Calculated properties

## SiO₂ in C222₁, #20
r2SCAN results
splitting of the top two valence bands: 0.05 eV

## Wadsley–Roth Nb₉O₂₅P in I4̄, #82, C-for-O substitution (C_O), site 8g at 0.05 0.12 -0.0
r2SCAN with HSE06 band edges results
remark: By its imaginary polar vibration the perfect crystal would distort at 0 K, and these numbers are for the undistorted form
zero-phonon line for hole capture in charge state +2: 2.55 eV
lattice relaxation energy for hole capture by the +2 charge state: 1.12 eV
PL peak position for radiative hole capture by the +2 charge state: 1.43 eV
free-to-bound emission linewidth at 300 K (hole capture in charge state +2): 0.76 eV

## film of crystalline MoNi on alumina, with 7 interfacial O atoms per nm²
r2SCAN with HSE06 band edges results
remark: a learned potential made the glass; doubtful
hole injection barrier: 3.167 eV

## NpTbRb₂O₆ in Fm3̄m, #225
r2SCAN results
remark: 4f levels left out
computed E_g: 1.4 eV

## InLa₂Rb₃O₆ in C2/m, #12
HSE06 results
computed direct band gap: 4.22 eV
computed band-gap energy (incl. SOC): 4.18 eV

## C21H16O2S in P1
r2SCAN+rVV10 results
electron DOS mass m_de: 8.6 m_0
electron effective density of states (Nc) at 300 K: 6.3e+20 per cm³
energy separation between the two lowest conduction bands: 0.00 eV
hole eff. mass: 32 m_0
hole DOS effective mass: 11 m_0
valence band effective density of states N_v at 300 K: 8.7e+20 per cm³

## Sr₅As₂P₆ in C2/m, #12, positive charge carriers (holes)
HSE06+SOC results
thermopower at 600 K for a doping level of 1e+18 cm⁻³: 657 uV/K
thermopower at 600 K for a doping level of 1e+19 cm⁻³: 460 uV/K
thermopower at 600 K for a doping level of 1e+20 cm⁻³: 269 uV/K
thermopower at 600 K for a doping level of 1e+21 cm⁻³: 119 uV/K

## tantalum disilicide (101̄0) (P6₄22) on Ca₃AsN (100) (Pnma)
r2SCAN+rVV10 results
remark: this method failed a lab check: work of separation
work of separation: 2.53 J m⁻²

## Ag25Bi3O18 in P-3
r2SCAN results
single-crystal elastic constant C11: 122 GPa
single-crystal elastic constant C12: 91.2 GPa
single-crystal elastic constant C13: 71.2 GPa
single-crystal elastic constant C33: 91.3 GPa
single-crystal elastic constant C44: 9.3 GPa
single-crystal elastic constant C14: 1.8 GPa

## Cm2Ni2Cu in Immm
r2SCAN results
distance between the nearest nickel and copper atoms: 2.49 Å
shortest Cm–Ni bond length: 2.83 Å

## Co₃MnB₄ in Pm, #6
r2SCAN results
remark: metallic, and in good metals electrons carry most of the heat
Pugh's ductility index (B/G): 1.89
longitudinal elastic wave velocity (v_l): 7.93 km s⁻¹
v_t: 4.42 km s⁻¹
Debye velocity: 4.92 km s⁻¹
Debye temperature: 738 K
lower limit of lattice thermal conductivity: 2.4 W/(m·K)

## InPt₅Mg₄ in P4/mmm, #123
r2SCAN results
CIE L*: 80
color coordinate a*: 3
CIELAB b*: 1
CIE 1976 a,b chroma: 4

## Be5Te3Se2 in I-4m2
r2SCAN+rVV10 results
volumetric mass density: 4.79 g/cm3
ΔE vs. competing phases: 34 meV atom⁻¹
cohesive energy (E_coh): 3.85 eV/atom

## Ba6HfO8 in Fm-3m
r2SCAN results
Fröhlich α (electrons): 2.92
electron polaron binding energy: 162 meV
electron effective mass including polaronic renormalisation: 1.1 m_0
hole polaron coupling constant (Froehlich alpha): 4.61
hole polaron binding energy: 263 meV
hole polaron effective mass: 5.8 m_0

## AlPO4 in Cmmm
r2SCAN results
optical dielectric constant calculated with r2SCAN: 3.29
expt.: AlPO4 (P3221): electronic permittivity = 2.35 (along c, optical value quoted from Weber's handbook)

## Al₃Se₂ in R3̄m, #166
r2SCAN results
B_0: 60 GPa

## Ca₃SiO in Imma, #74, S-for-O substitution (S_O), 1 in 6
PBEsol results
substitution energy: 3.4 eV

## MnCuSb2 in P-3m1
r2SCAN results
imaginary part of the interband dielectric function at 3 eV: 10
imaginary part of the interband dielectric function at 5 eV: 7.3

## Rb₂CdSe₂O₆ in R3̄m, #166
r2SCAN results
electronic contribution to the dielectric constant: 3.04
ε_ionic: 4.66
refr. index: 1.74
birefringence: 0.166
sub-bandgap reflectance: 0.074
α_el: 18.2 Å³ per formula unit

## Ga₂Ru₂YLa in P3̄m1, #164
r2SCAN results
reflectance at 450 nm: 58 %
reflectance at 550 nm: 62 %
reflectance at 633 nm: 65 %
reflectance at 650 nm: 65 %

## GaRu₂V in P4/mmm, #123
TPSS results
density of states within about 0.4 eV of the Fermi energy: 0.511 states/eV per atom

## PdFrH in Cmcm, #63
PBEsol results
B_0: 20 GPa

## AlSc₃Mn₂O₈ in P4₃32, #212
r2SCAN+U, with HSE06's ε∞ results
highest optical phonon frequency for q → 0 including the nonanalytic term: 715 cm⁻¹

## Cr2CoIr9 in P4/mmm
r2SCAN+SOC results
orbital contribution to the Cr magnetic moment with spins oriented along the c axis: 0.052 Bohr magnetons
orbital magnetic moment of chromium with spins along [110]: 0.054 Bohr magnetons